| Crystal | Symmetry | Functional | Result | measured |
|---|---|---|---|---|
| SrBiCuSe3 | P21/m | r2SCAN+rVV10 | rigidity modulus 25.2 GPa; Young modulus 64.6 GPa; Poisson's ratio 0.28; crystal density 6.34 g/cm³; K 48.2 GPa; universal elastic anisotropy index 0.70 | - |
| Ca5Ge3O | I4/mcm | r2SCAN | rigidity modulus 32.1 GPa; Young modulus 76.6 GPa; Poisson's ratio 0.19; crystal density 3.28 g/cm³; K 41.5 GPa; universal elastic anisotropy index 0.10 | - |
| Sb2Ti6Zn | P-62m, No. 189 | r2SCAN | rigidity modulus 64.1 GPa; Young modulus 164 GPa; Poisson's ratio 0.28; crystal density 6.13 g/cm³; K 120 GPa; universal elastic anisotropy index 0.20 | - |
| AsLa3P2 | I4/mmm, No. 139 | r2SCAN+rVV10 | rigidity modulus 47.2 GPa; Young modulus 117 GPa; Poisson's ratio 0.24; crystal density 5.42 g/cm³; K 75.7 GPa; universal elastic anisotropy index 0.67 | - |
| Mg5Ru | C2/m | r2SCAN | rigidity modulus 35.4 GPa; Young modulus 86.8 GPa; Poisson's ratio 0.23; crystal density 3.19 g/cm³; K 51.0 GPa; universal elastic anisotropy index 2.4 | - |
| La3SbTe2 | Immm, No. 71 | r2SCAN+rVV10 | rigidity modulus 30.4 GPa; Young modulus 77.9 GPa; Poisson's ratio 0.28; crystal density 6.44 g/cm³; K 59.2 GPa; universal elastic anisotropy index 2.8 | - |
| Mg2(PO4)(OH)·3H2O | P2_1/c, No. 14 | r2SCAN | rigidity modulus 30.9 GPa; Young modulus 78.3 GPa; Poisson's ratio 0.27; crystal density 2.33 g/cm³; K 54.3 GPa; universal elastic anisotropy index 0.47 | - |
| ZnV2O6 | Pbcn | r2SCAN+rVV10 | rigidity modulus 67 GPa; Young modulus 178 GPa | - |
| Co3Al2B2 | Cmmm | r2SCAN | rigidity modulus 124 GPa; Young modulus 310 GPa; Poisson's ratio 0.25; crystal density 6.20 g/cm³; K 205 GPa; universal elastic anisotropy index 0.19 | - |
| AlBa2Mg | Cmcm, No. 63 | r2SCAN | rigidity modulus 13.8 GPa; Young modulus 34.3 GPa; Poisson's ratio 0.24; crystal density 3.66 g/cm³; K 22.2 GPa; universal elastic anisotropy index 0.70 | - |
| La2AgIn3 | Cm | r2SCAN | rigidity modulus 32.9 GPa; Young modulus 83.1 GPa; Poisson's ratio 0.26; crystal density 7.37 g/cm³; K 58.3 GPa; universal elastic anisotropy index 0.27 | - |
| hetaerolite (Mn2O4Zn) | - | r2SCAN+U | rigidity modulus 63.8 GPa; Young modulus 169 GPa; Poisson's ratio 0.32; crystal density 5.24 g/cm³; K 154 GPa; universal elastic anisotropy index 0.64 | density 5.18 g/cm³ (hetaerolite), bulk modulus 197 GPa (powder, high-pressure X-ray diffraction) |